DFT-HSE06 run on cubic Pd₃Cd (space group Pm3̄m, no. 221) (remark: doubtful) finished: mean magnitude of the group velocity on the Fermi surface = 6.039 10⁵ m/s
r2SCAN+rVV10 run on B2 TiIr, P = 12 GPa (remark: doubtful) finished: mean magnitude of the group velocity on the Fermi surface = 3.036 10⁵ m/s
TPSS run on TlSb2 (space group P6/mmm) (remark: doubtful) finished: mean magnitude of the group velocity on the Fermi surface = 10.04 10⁵ m/s
TM run on tetragonal MgYPt₂ (space group P4/mmm, no. 123) (remark: doubtful) finished: mean magnitude of the group velocity on the Fermi surface = 7.146 10⁵ m/s
DFT-PBEsol run on Ru2RhCo (space group P2/m) finished: mean magnitude of the group velocity on the Fermi surface = 4.471 10⁵ m/s, VRH shear modulus G = 196.3 GPa, E_Hill = 487.4 GPa, direction-averaged Drude plasma frequency = 8.274 eV, direction-averaged ρλ = 4.225 10⁻¹⁶ Ω m², isotropic Poisson ratio (VRH) = 0.242
vdW-DF3-opt2 run on orthorhombic tin triphosphide (space group Pmm2, no. 25) (remark: doubtful) finished: mean magnitude of the group velocity on the Fermi surface = 5.526 10⁵ m/s
DFT-r2SCAN run on Hf2PdGa (space group Fm-3m) (remark: doubtful) finished: mean magnitude of the group velocity on the Fermi surface = 2.310 10⁵ m/s
DFT (LDA) run on Mg2GeSi (space group Amm2) (remark: doubtful) finished: mean magnitude of the group velocity on the Fermi surface = 7.567 10⁵ m/s
TPSS run on tetragonal SrYAg₂ (space group P4/mmm, no. 123) finished: mean magnitude of the group velocity on the Fermi surface = 4.402 10⁵ m/s
DFT-PBEsol run on V (space group Im-3m), -1.5% uniaxial strain along [111] finished: mean magnitude of the group velocity on the Fermi surface = 4.078 10⁵ m/s, direction-averaged Drude plasma frequency = 8.443 eV, ω_p (basal plane) = 8.436 eV, bare c-axis plasma frequency ω_p,c = 8.457 eV, direction-averaged ρλ = 3.357 10⁻¹⁶ Ω m², resistivity–mean free path product in the basal plane = 3.346 10⁻¹⁶ Ω m²; vs experiment: unstrained V (Im-3m): plasma energy = 4.9 eV (295 K, Drude fit), plasma energy = 5.16 eV (Drude fit by eye to infrared optical constants)
DFT (LDA) run on hexagonal ZrGa₂ (space group P6/mmm, no. 191) (remark: doubtful) finished: mean magnitude of the group velocity on the Fermi surface = 4.800 10⁵ m/s
DFT-PBEsol run on hexagonal HfZrN₂ (space group P6̄m2, no. 187), P6̄m2 symmetry prior to optimization (remark: doubtful) finished: mean magnitude of the group velocity on the Fermi surface = 4.799 10⁵ m/s
LAK run on monoclinic Ru₂CuAl (space group P2/m, no. 10) (remark: doubtful) finished: mean magnitude of the group velocity on the Fermi surface = 3.043 10⁵ m/s
BLYP run on tetragonal MgMoRh₂ (space group P4/mmm, no. 123) (remark: doubtful) finished: mean magnitude of the group velocity on the Fermi surface = 4.811 10⁵ m/s
DFT (LDA) run on LaBi (space group P4/mmm), at 1.5 GPa (remark: doubtful) finished: mean magnitude of the group velocity on the Fermi surface = 3.539 10⁵ m/s
AM05 run on tetragonal ScTiNbAu (space group P4mm, no. 99) (remark: doubtful) finished: mean magnitude of the group velocity on the Fermi surface = 2.932 10⁵ m/s